DFT results

Mo2SSe3 [P3m1], +2% biaxial strain in the (0001) plane by GW (G₀W₀@PBE) => theoretical band gap 0.83 eV
Sr2ZnAs2 [No. 59] by r²SCAN => theoretical band gap 0.48 eV
Ag2GeS3 [Cmc21] by DD-RSH-CAM with spin-orbit coupling => theoretical band gap 2.05 eV [lab value: band gap = 2.04 eV (powder, UV-vis diffuse reflectance)]
LaTh3N5 [R3m] by r²SCAN => theoretical band gap 1.23 eV